| Element | Ionization energy (eV) |
|---|---|
| No | 6.63 |
| Lr | 4.96 |